Computed values

Within r2SCAN, MoB3 (space group R-3m) (remark: without LO-TO splitting) is found to have a highest Γ-point phonon frequency of 962 cm-1.
Cu2HgIn2S5 (space group #8) was studied in r2SCAN (remark: without LO-TO splitting), where its highest Γ-point phonon frequency equals 337 cm-1.
Within PBEsol, TaNbPt2Pd8 (space group C2/m) (+1.5% uniaxial strain along [100]) (remark: without LO-TO splitting) is found to have a highest Γ-point phonon frequency of 216 cm-1.
Nb2AuC (space group #166) was studied in PBEsol (remark: without LO-TO splitting), where its highest Γ-point phonon frequency equals 666 cm-1.
Within EAM (force field), NiAl (space group #191) (remark: without LO-TO splitting) is found to have a highest Γ-point phonon frequency of 319 cm-1.
Within PBEsol, In2Al4P3As3 (space group #156) ((0001) biaxial strain, ε = -1%) (remark: without LO-TO splitting) is found to have a highest Γ-point phonon frequency of 452 cm-1.
C8H14O12Sr2 (space group #14) was studied in r2SCAN+rVV10 (remark: without LO-TO splitting), where its highest Γ-point phonon frequency equals 3636 cm-1.
Within PBEsol, PdAs2 (space group #15) (remark: without LO-TO splitting) is found to have a highest Γ-point phonon frequency of 268 cm-1.
Within HISS, Ba3NAs (space group #194) (remark: without LO-TO splitting) is found to have a highest Γ-point phonon frequency of 488 cm-1.
chalcopyrite AgTlSe2 was studied in r2SCAN (remark: without LO-TO splitting), where its highest Γ-point phonon frequency equals 175 cm-1.
magnesite (MgCO3) was studied in r2SCAN (remark: without LO-TO splitting), where its highest Γ-point phonon frequency equals 1460 cm-1. Measurements on it find a highest zone-centre phonon of 1446 cm⁻¹ (single crystal, Raman).
Within r2SCAN+U, inverse spinel NiAl2O4 (space group #74) (remark: without LO-TO splitting) is found to have a highest Γ-point phonon frequency of 767 cm-1. In the lab, NiAl2O4 (alloy, Fd-3m) shows a highest zone-centre phonon of 748 cm⁻¹ (nanostructure, Raman).